DFT results

compound & symmetry & case & theory & result & experiment \\
\hline
In5GaSe5S & Cm & sheet, 2 layers & PBE+D3(BJ) & cleavage energy 0.31 J/m² & - \\
Fe₃CoNi₂ & C2/m & - & DFT (PBE) & density of states within about 0.4 eV of the Fermi level 0.947 states/eV per atom; spin polarisation near the Fermi level -42.94 %; largest spin moment on one atom 2.650 μB & - \\
EuP₂N₄ & I4̄ & - & DFT (PBE) & shear modulus 64.5 GPa; Young's modulus 166 GPa & - \\
CsCl-type CoGa & - & - & DFT (PBEsol) & resistivity at 300 K 7.5 μΩ cm & - \\
Ca3Mg3Ge2S8 & R3m & - & DFT (r2SCAN) & mean electron effective mass 0.36 electron masses & - \\
Li₃FeO₄(O₂) & P4̄c2 & - & DFT (PBE) & computed band gap 0.51 eV & - \\
AlBAs₂ & P4̄m2 & - & DFT (PBEsol) & shear modulus (Hill average) 61.54 GPa; Young's modulus (Hill average) 152.1 GPa; highest zone-centre vibration of the computed cell 603.8 cm⁻¹; Poisson's ratio (Hill average) 0.235; longitudinal speed of sound in a polycrystal 6.417 km/s; transverse speed of sound in a polycrystal 3.775 km/s & - \\
PtS & P42/mmc & at 5 GPa & DFT (PBEsol) & elastic constant C33 369.4 GPa; elastic constant C44 24.23 GPa; Poisson's ratio (Hill average) 0.417; longitudinal speed of sound in a polycrystal 4.461 km/s; transverse speed of sound in a polycrystal 1.680 km/s; elastic Debye temperature 218.0 K & - \\
manganese chromite (MnCr₂O₄) & Fd3̄m & double counting: following, kelvin: 600 & PBEsol+DMFT at 600 K & magnetic ions' share of the states at the poorer edge of the gap by DMFT, taken as 0 if there is no gap or a wide band sets it 77 %; mean lasting moment of the Cr atoms by DMFT 2.9 μB & - \\
Sr₂CuTiO₅ & P4mm & - & r²SCAN+U & largest atomic moment 0.48 μB; magnetisation 0.00 T; lead of parallel spins over the best other order -46 meV per magnetic atom & - \\
GaB2N2P & I-4m2 & - & DFT (r2SCAN) & computed band gap 1.20 eV & - \\
hcp Mg & P63/mmc & at 4 GPa & DFT (PBE) & density of states within about 0.2 eV of the Fermi level 0.386 states/eV per atom; mean Fermi velocity 9.783 10⁵ m/s; Drude plasma energy (mean over directions) 7.655 eV; Drude plasma energy (in the basal plane) 7.505 eV; Drude plasma energy (along c) 7.946 eV; resistivity times mean free path, ρλ (mean over directions) 9.576 10⁻¹⁶ Ω m² & - \\
lithium borocarbide (LiBC) & P6₃/mmc & - & PW91 & volume 7.7 Å³ per atom & - \\
GaSbBP₃ & P3m1 & - & DFT (PBEsol) & density 4.253 g/cm³; mean distance to the nearest neighbour 2.198 Å; lattice constant a 3.458 Å; lattice constant c 11.13 Å; mean distance from the Sb site to its 4 nearest neighbours 2.770 Å & - \\
magnesium germanium nitride (MgGeN₂) & R3̄m & - & DFT (PBEsol) & elastic constant C33 432.5 GPa; elastic constant C44 130.7 GPa; Poisson's ratio (Hill average) 0.193; longitudinal speed of sound in a polycrystal 8.556 km/s; transverse speed of sound in a polycrystal 5.275 km/s; elastic Debye temperature 818.9 K & - \\
vacancy-ordered double perovskite cesium tellurium bromide & Fm3̄m & - & DFT (PBEsol) & volume 35.7 Å³ per atom & volume 35.85 Å³/atom (diffraction) \\
Hf₈P₉Se₇ & P4mm & - & r²SCAN+rVV10 & density 8.81 g/cm³; energy above competing phases 79 meV/atom; cohesive energy 5.53 eV/atom; states at Fermi level 0.23 per eV per atom & - \\
U₃Zr₂Ir₁₅ & P4/mmm & - & DFT (r2SCAN) & density 19.67 g/cm³; cohesive energy 7.48 eV/atom; states at Fermi level 0.50 per eV per atom & - \\
Mg3Pt4Zn & P4/mmm & - & DFT (r2SCAN) & formation energy -0.85 eV per atom & - \\
NbMoB₄ & Immm & - & DFT (r2SCAN) & spin polarisation of the current, negative for the minority spin 0.0 %; lowest plasma frequency of any direction 5.94 eV; highest plasma frequency of any direction 7.18 eV; resistivity times mean free path 7.6 10⁻¹⁶ Ω m²; resistivity times mean free path, along the best axis 6.6 10⁻¹⁶ Ω m²; resistivity times mean free path, along the worst axis 8.9 10⁻¹⁶ Ω m² & - \\
Ni₂VReO₆ & R3 & - & DFT (r2SCAN) & largest atomic moment 1.51 μB; magnetisation 0.00 T; size of the spin polarisation at Fermi level 100 % & - \\
Ti₂Ag & I4/mmm & - & PET-OMAD-S (machine-learned potential) & bulk modulus 104 GPa & - \\
LiSbSe₂ & R3̄m & - & DFT (r2SCAN) & volume 23.1 Å³ per atom & - \\
Al₂BP₃O₁₂ & P1 & - & hybrid DFT (HSE06) & computed band gap 7.74 eV & - \\